DFT results

black P; r2SCAN+rVV10; mean Bader atomic volume of phosphorus 19.7 Å³
LuBi(BO3)2 [R-3], (10-14) surface; r2SCAN+rVV10; surface energy per unit area 0.8 J/m²
tetragonal CuNb [P4/mmm], lattice parameters set to NbPt values; AM05; ab-plane ρ × λ 4.924 10⁻¹⁶ Ω m²; ρ × λ parallel to the c axis 10.21 10⁻¹⁶ Ω m²
RbCoScS3 [P21/m]; DFT-r2SCAN; V/N 24 Å³ per atom
Ta2VSn [Ama2]; DFT-r2SCAN; volumetric mass density 12.5 g/cm³
Hf2Nb4In3C3 [C2/c]; DFT-r2SCAN; plasma frequency ωp 3.00 eV; rms band velocity at the Fermi level 4.16 ×10⁵ m/s; bulk resistivity × electron mean free path 25.1 ×10⁻¹⁶ Ω m²; ωp,min 2.13 eV; maximum plasma energy ħω_p 3.36 eV; electrical resistivity times electron mean free path (ρ·λ) for transport along the best axis 20.7 ×10⁻¹⁶ Ω m²
tetragonal IrRhVTa [I-4m2]; DFT-r2SCAN; tantalum 5d density of states at the Fermi energy per eV per tantalum atom 0.46; vanadium 3d density of states at the Fermi energy per eV per vanadium atom 0.97; rhodium 4d density of states at the Fermi energy per eV per rhodium atom 0.30; iridium 5d density of states at the Fermi energy per eV per iridium atom 0.27
a-Si0.91Ti0.09O1.063N0.624; DFT-r2SCAN (remark: a learned potential made the glass); formation energy E_f -2.129 eV atom⁻¹
orthorhombic NiCu2YSr2O7 [Ima2]; r2SCAN+U; C44 65.7 GPa; C55 48.3 GPa; C66 51.0 GPa
tetragonal MgAgYF6 [P4_2nm], yttrium-on-magnesium antisite (Y(Mg)); r2SCAN with HSE06 band edges; transition level ε(-/+) measured from the VBM 3.50 eV; transition level ε(-/+) measured down from the CBM 1.42 eV
V2MoO8 [C2/m], at 4 GPa; DFT-HSE06; V/N 12 Å³ per atom [measured: V2MoO8 (Cmm2) at ambient pressure: volume = 13.18 Å³/atom (diffraction)]
hexagonal Al6PdGe2 [P-62m]; DFT-r2SCAN; bulk modulus K 89 GPa
tetragonal AgMgLa2 [P4/mmm]; DFT-r2SCAN; bulk modulus K 43 GPa
hexagonal Ni3Hf7 [P6_3mc]; DFT-r2SCAN; V/N 19 Å³ per atom
orthorhombic GdSeI [Pmmn]; r2SCAN+rVV10; nearest-neighbour Gd–Se distance 2.86 angstrom; nearest-neighbour Gd–I distance 3.06 angstrom
monoclinic Rb5OBr [C2/c]; r2SCAN+rVV10; V/N 51 Å³ per atom
TaAu [P4/mmm]; DFT-r2SCAN; bulk modulus K 213 GPa
triclinic Nb15CrNi8O48 [P1]; r2SCANh (remark: the magnetic order is undecided); net spin moment 0.0 μ_B/atom
monoclinic ZrTe3 [P2_1/m], (001) face, terminated by 2 Te over Zr; r2SCAN+rVV10; surface energy per unit area 0.2 J/m²
Cr2ZrTaO8 [Cmmm]; r2SCAN+U; bulk modulus K 227 GPa
hexagonal ordered K0.5Na1.5HfO3 [P6_3/mcm]; DFT-r2SCAN; net spin moment 0.0 μ_B/atom
MgNiAl3 [P21/m]; DFT-r2SCAN; Vzz at the Mg nucleus 1.64 ×10²¹ V/m²; asymmetry parameter of the electric field gradient at Mg 0.48; Mg quadrupolar coupling magnitude 7.87 MHz; position of the highest-frequency peak in the magnesium NQR spectrum 2.27 MHz; Vzz at the Ni nucleus 1.31 ×10²¹ V/m²; asymmetry parameter of the electric field gradient at Ni 0.64
cubic GdNaFr2Br6 [Fm-3m]; r2SCAN+SOC; μ_orb of Gd (spins ∥ a) 0.016 Bohr magnetons
hexagonal WNiAs2 [P6_3/mmc]; DFT (LDA); mean density of states in a window of roughly ±0.2 eV centred on EF 0.312 states/eV per atom
orthorhombic Bi2HfCs2 [Ibam]; r2SCAN+rVV10; effective mass of electrons 2.30 m₀
rhombohedral Au3Ba8 [R-3]; DFT-r2SCAN; C15 -0.4 GPa
W-phase Zn2MgY, spin-orbit: if heavy; DFT-r2SCAN; electrical resistivity due to phonon scattering at 300 K in the direction of highest conductivity (r²SCAN plus any spin-orbit coupling correction) 11.40 μΩ-cm; resistivity along the most resistive direction divided by that along the least resistive (r²SCAN, any spin-orbit correction included) 1.00; Ziman resistivity ρe-ph at T = 77 K (r²SCAN plus SOC correction, if any) 2.03 μΩ-cm; d ln ρe-ph/dT at T = 300 K (r2SCAN, SOC-corrected where applicable) 0.355 % per K; r2SCAN Drude scattering time τ of electrons at 300 K, including any SOC correction 13.4 fs; plasma frequency (r2SCAN, with any SOC correction) 5.65 eV
trigonal LaLi3Sb2 [P-3m1]; PET-OMat-S (machine-learned potential); formation enthalpy -0.9 eV atom⁻¹
orthorhombic MoBr3 [Pmmn]; DFT-HSE06; computed minimum direct band gap 3.02 eV
PtIn2 [Fm-3m], -2.4% biaxial strain in the (111) plane; DFT-HSE06; minimum optical phonon frequency ω_min at the Γ point (imaginary modes negative) 133.7 1/cm
orthorhombic AlNaSbAs3 [Pnma], temperature: 600, bands: hse06, carriers: electrons, doping: 19; strained cells' stresses (r2SCAN+rVV10); P-wave modulus M as provided to AMSET 65 GPa
monoclinic AgF2 [P2_1/c]; DFT-r2SCAN; V/N 15 Å³ per atom [measured: AgF2 (Pbca): volume = 13.80 Å³/atom (diffraction)]